1. Sr3Ga3TaSi2O14 [P321]: r2SCAN formation energy -2.92 eV/atom
2. Sr3Al2NbO9 [P-3m1]: r2SCAN formation energy -3.15 eV/atom
3. tetragonal MoRhNiAg [No. 99]: PET-OMat-S (machine-learned potential) formation energy 0.22 eV/atom
4. tetragonal Y$_4$FeNi$_3$ [No. 139]: r2SCAN formation energy -0.11 eV/atom
5. Y2AgCuO4 [C2/m]: r2SCAN formation energy -2.54 eV/atom
6. SrTmIO6 [P-31c]: r2SCAN formation energy -2.12 eV/atom
7. orthorhombic MnNiAs [No. 62]: r2SCAN formation energy -0.40 eV/atom
8. Hf2ZrWN4 [Pmm2]: BLYP (remark: doubtful: it includes the strain energy of another functional's geometry) formation energy -1.41 eV/atom
9. tetragonal Fe$_4$Co$_4$Ni$_5$ [No. 87]: r2SCAN formation energy -0.07 eV/atom
10. C10H4Sb2S2 [P21/c]: rVV10 formation energy 0.35 eV/atom
11. tetragonal Zr$_6$Si [No. 125]: r2SCAN formation energy -0.26 eV/atom
12. monoclinic Rb$_3$Np$_2$VS$_6$ [No. 12]: r2SCAN+rVV10 formation energy -1.71 eV/atom
13. tetragonal AgLiMnAsTe$_4$ [No. 82]: BEEF-vdW formation energy -0.22 eV/atom
14. BaPt2Al2 [I4/mmm]: PBEsol formation energy -0.89 eV/atom
15. tetragonal CuAl$_3$P$_2$Se$_2$ [No. 115]: r2SCAN formation energy -0.74 eV/atom
16. monoclinic Sr$_2$YPuO$_6$ [No. 14]: r2SCAN formation energy -3.37 eV/atom
17. trigonal BaLa$_2$Se$_3$ [No. 164]: HSE06 formation energy -2.22 eV/atom
18. tetragonal Ti$_3$VRu$_8$Ni$_4$ [No. 139]: PET-OMat-S (machine-learned potential) formation energy -0.26 eV/atom
19. tetragonal FeIr$_5$Al$_4$ [No. 123]: r2SCAN formation energy -0.87 eV/atom
20. monoclinic ordered HgGeSe$_{0.5}$S$_{0.5}$ [No. 11], 2 + 2 superlattice: PBEsol formation energy -0.14 eV/atom
21. monoclinic AgGa$_2$Al$_6$ [No. 15]: r2SCAN formation energy 0.13 eV/atom
22. hexagonal ThSi$_2$ (thorium disilicide) [No. 191]: r2SCAN formation energy -0.62 eV/atom [measured: formation enthalpy -174.1 kJ/mol (hexagonal, 298 K)]
23. rhombohedral TaC (tantalum carbide) [No. 166]: r2SCAN formation energy -0.53 eV/atom [measured: TaC (Fm-3m): formation enthalpy -144.63 kJ/mol (298 K)]
24. trigonal ordered Cd$_{0.5}$Zn$_{0.5}$Te [No. 156]: r2SCAN+rVV10 formation energy -0.50 eV/atom
25. cubic Sr(NO$_3$)$_2$ (strontium nitrate) [No. 205]: MS2 formation energy -1.09 eV/atom [measured: formation enthalpy -1.126 eV/atom (298 K)]
26. triclinic LiFeHP$_2$O$_7$ [No. 2]: r2SCAN+U formation energy -2.21 eV/atom
27. monoclinic Ni$_2$Ag$_5$ [No. 12]: r2SCAN+rVV10 formation energy 0.22 eV/atom
28. monoclinic C$_5$Cl$_3$BrOS [No. 14]: rVV10 formation energy -0.23 eV/atom
29. monoclinic CsAcMnTe$_3$ [No. 11]: r2SCAN+rVV10 formation energy -1.36 eV/atom
30. orthorhombic Ba$_2$SmInSe$_5$ [No. 36]: BEEF-vdW formation energy -1.68 eV/atom
31. Sc3HfPt4 [Pmmm]: r2SCAN formation energy -1.24 eV/atom
32. orthorhombic TiRu [No. 62]: r2SCAN+rVV10 formation energy -0.47 eV/atom [measured: TiRu (Pm-3m): formation enthalpy -154 kJ/mol (calorimetry)]